Calculated properties

lanthanum niobium oxide La5Nb2O12 (space group C2/m) by DFT-r2SCAN → formation energy -3.6 eV per atom
yttrium molybdenum germanide YMoGe (space group Pnma) by DFT-r2SCAN → formation energy -0.6 eV per atom
C14H6N2O4 (space group P-1) by r²SCAN+rVV10 → formation energy -0.3 eV per atom
Cs2TeS2 (space group Cmc21) by DFT (LDA) → formation energy -0.9 eV per atom
Ti-Fe-Ag compound Ti3Fe2Ag (space group P4/mmm) by DFT-r2SCAN → formation energy -0.1 eV per atom
sodium indium gallium iodide NaIn2GaI4 (space group P2/m) by DFT-r2SCAN → formation energy -0.8 eV per atom
Ta-Pd-Au compound TaPdAu4 (space group C2/m) by DFT-r2SCAN → formation energy -0.1 eV per atom
KCO2H (space group Cmcm) by DFT-PBEsol → formation energy -1.3 eV per atom; vs expt.: formation enthalpy = -679.7 kJ/mol, or -1.409 eV/atom (298.15 K, critically evaluated thermochemical data)
Sr-Pd compound SrPd5 (space group P6/mmm) by SevenNet-l3i5 (machine-learned potential) → formation energy -0.4 eV per atom
CuP2 (space group P21/c) by PBE0 → formation energy -0.2 eV per atom; vs expt.: formation enthalpy = -121 kJ/mol, or -0.418 eV/atom (298.15 K)
vanadium aluminum carbide V2AlC (space group R-3m) by vdW-DF-cx (remark: doubtful: it includes the strain energy of another functional's geometry) → formation energy -0.5 eV per atom; vs expt.: V2AlC (P63/mmc): formation enthalpy = -188 kJ/mol (at 298 K, from a reaction's equilibrium temperature)
Pb2GeSn (space group R-3m) by r²SCAN+rVV10 (remark: doubtful: it includes the strain energy of another functional's geometry) → formation energy 0.2 eV per atom
TiNbMoRu4Ag (space group P4mm), 2 + 2 superlattice by BLYP (remark: doubtful: it includes the strain energy of another functional's geometry) → formation energy -0.1 eV per atom
K3AsF6 (space group P21/c) by DFT-r2SCAN → formation energy -2.7 eV per atom
copper platinum oxide Cu2PtO5 (space group C2/c) by r²SCAN+U → formation energy -0.6 eV per atom
Y-Rh-Ga-Al compound YRh4Ga2Al (space group R-3m) by MACE-MPA-0 (machine-learned potential) → formation energy -0.8 eV per atom
Sc3Al4Si2 (space group P-62m) by DFT-r2SCAN → formation energy -0.5 eV per atom
thallium bismuth sulfide TlBiS2 (space group R-3m) by DFT-r2SCAN → formation energy -0.5 eV per atom
calcium zirconium titanium oxide CaZrTi2O7 (space group C2) by r²SCAN-L → formation energy -3.4 eV per atom; vs expt.: CaZrTi2O7 (zirconolite, C2/c): formation enthalpy = -3713.8 kJ/mol (298.15 K, oxide melt solution calorimetry)
strontium lead oxide SrPbO2 (space group Pmc21) by SCAN+rVV10 → formation energy -2.1 eV per atom
KNa3SiCN4 (space group Cm) by DFT-r2SCAN → formation energy -0.4 eV per atom
Ti2WGe2Si4 (space group C222) by PET-MAD-S 1.6 (machine-learned potential) → formation energy -0.3 eV per atom
silver scandium chloride Ag5Sc2Cl12 (space group C2/m) by r²SCAN+rVV10 → formation energy -1.4 eV per atom
molybdenum phosphide Mo2P3 (space group P-6m2) by DFT-r2SCAN → formation energy -0.6 eV per atom
AuSeO3 (space group P21/m) by MACE-MPA-0 (machine-learned potential) (remark: doubtful: it relaxed to a cell whose proportions differ from the given one's by over 8%) → formation energy -0.4 eV per atom
strontium magnesium bismuth antimonide SrMg2BiSb (space group Cmcm) by DFT-PBEsol → formation energy -0.6 eV per atom
Ga2Te2ClBr (space group Cm) by rVV10 → formation energy -0.7 eV per atom
Sr-Pt-Sn compound Sr2Pt3Sn (space group R-3m) by DFT-r2SCAN → formation energy -0.9 eV per atom
uranium zirconium sulfide U2ZrS6 (space group C2/m) by r²SCAN+rVV10 → formation energy -1.7 eV per atom
La2Pd3Sn5 (space group Ibam) by DFT-r2SCAN → formation energy -0.8 eV per atom
Sr2PdAuSb2 (space group P-6m2) by r²SCAN+rVV10 → formation energy -1.0 eV per atom
rubidium scandium sulfide RbScS2 (space group P63/mmc) by SevenNet-l3i5 (machine-learned potential) → formation energy -1.7 eV per atom